Calculated properties

| formula | space group | case | method | volume [Å³/atom] | expt. |
|---|---|---|---|---|---|
| sodium vanadium chloride (NaVCl6) | R-3 | - | BEEF-vdW | 28.6 | - |
| Pb2CoTeO6 | R-3 | +2.4% strain applied along the [0001] axis | DFT (r2SCAN) | 13.0 | unstrained Pb2CoTeO6 (Fm-3m): volume 12.82 Å³/atom (diffraction) |